DFT results

| Compound | Space group | expt. | Functional | Result |
|---|---|---|---|---|
| ZnTiWO6 (zinc titanium tungsten oxide) | P1, no. 1 | - | DFT-HSE06 | calculated smallest direct gap 4.97 eV; mass per unit volume 5.87 g/cm³ |
| NaLa(SO4)2·H2O | P3121 | - | DFT-HSE06 | calculated smallest direct gap 7.74 eV; calculated band gap with SOC 7.67 eV |
| CoFeGe2O6 | C2/c | - | DFT-HSE06 | calculated smallest direct gap 1.61 eV |
| LiSrPuO5 (lithium strontium plutonium oxide) | C2/c, no. 15 | - | DFT-r2SCAN | calculated smallest direct gap 1.84 eV; calculated band gap with SOC 1.38 eV |
| Rb5TlI6 | C2/m | - | DFT-HSE06 | calculated smallest direct gap 4.72 eV; calculated band gap with SOC 4.25 eV; calculated minimum direct band gap with spin-orbit coupling 4.26 eV |
| Bi2MgO5 (bismuth magnesium oxide) | Pbca, no. 61 | - | DFT-HSE06 | calculated smallest direct gap 1.68 eV; calculated band gap with SOC 1.67 eV; calculated minimum direct band gap with spin-orbit coupling 1.69 eV |
| BaMnSn2Br8 (barium manganese tin bromide) | P-1, no. 2 | - | DFT-HSE06 | calculated smallest direct gap 3.73 eV; calculated band gap with SOC 3.60 eV |
| Rb2CaMnI6 (rubidium calcium manganese iodide) | R-3, no. 148 | - | DFT-HSE06 | calculated smallest direct gap 4.21 eV; calculated band gap with SOC 4.01 eV |
| PdSeO4 | C2/c, no. 15 | - | DFT-HSE06 | calculated smallest direct gap 3.46 eV; calculated band gap with SOC 3.24 eV |
| Cs2TlInI4 | P2/m | - | DFT-HSE06 | calculated smallest direct gap 3.29 eV; calculated band gap with SOC 2.99 eV; calculated minimum direct band gap with spin-orbit coupling 3.09 eV |
| 2H-NbS2 | P63/mmc, no. 194 | band gap 0 eV (a metal, no gap) | r²SCAN+rVV10 | calculated smallest direct gap 0.28 eV; calculated band gap with SOC 0.15 eV |
| Cd3PCl3 | Pnma, no. 62 | Cd3PCl3 (phase not stated): optical gap 2.7 eV (UV-visible absorption) | DFT-HSE06 | calculated smallest direct gap 2.87 eV; calculated band gap with SOC 2.84 eV |
| C15H13NO3 | P-1, no. 2 | - | DFT-HSE06 | calculated smallest direct gap 2.56 eV; calculated band gap with SOC 2.50 eV |
| Ca2TeF2 | I4/mmm, no. 139 | - | DFT-HSE06 | calculated smallest direct gap 3.34 eV; calculated band gap with SOC 2.24 eV; calculated minimum direct band gap with spin-orbit coupling 3.07 eV |
| NaBaAlS3 (sodium barium aluminum sulfide) | Pnma, no. 62 | - | DFT-HSE06 | calculated smallest direct gap 3.65 eV; calculated band gap with SOC 3.65 eV |
| ReBr2Cl2 | P2/m, no. 10 | - | HSE06+D3 | calculated smallest direct gap 1.48 eV; mass per unit volume 5.73 g/cm³ |
| zinc-blende AlAs | F-43m | smallest direct gap 3.14 eV (zincblende, 300 K, transmission) | r²SCAN-L | calculated smallest direct gap 2.34 eV |
| SrEuAl3O7 (strontium europium aluminum oxide) | Cmm2, no. 35 | - | DFT-HSE06 | calculated smallest direct gap 3.20 eV |
| MnSnRuO6 | P42nm | - | r²SCAN+U | calculated smallest direct gap 0.22 eV; calculated band gap with SOC 0.17 eV |
| BaMo6O12 (barium molybdenum oxide) | R-3, no. 148 | - | DFT-HSE06 | calculated smallest direct gap 2.53 eV; calculated band gap with SOC 2.36 eV |
| TlCsSiSeS2 | C2/m, no. 12 | - | DFT-HSE06 | calculated smallest direct gap 3.37 eV; calculated band gap with SOC 3.04 eV; calculated minimum direct band gap with spin-orbit coupling 3.20 eV |
| Al4SrSb2O12 | I4/m, no. 87 | - | DFT-HSE06 | calculated smallest direct gap 5.30 eV; calculated band gap with SOC 5.30 eV; calculated minimum direct band gap with spin-orbit coupling 5.30 eV |
| CaSb2F12 | P-1, no. 2 | - | GW (G0W0 from r²SCAN) | calculated smallest direct gap 10.13 eV; spectral weight of the quasiparticle peak at the VBM 0.80; CBM quasiparticle weight Z 0.87; calculated band gap with SOC 10.12 eV; calculated minimum direct band gap with spin-orbit coupling 10.12 eV |
| Mo2O3(PO4)2 | P21/m | - | DFT-HSE06 | calculated smallest direct gap 3.15 eV; calculated band gap with SOC 3.14 eV |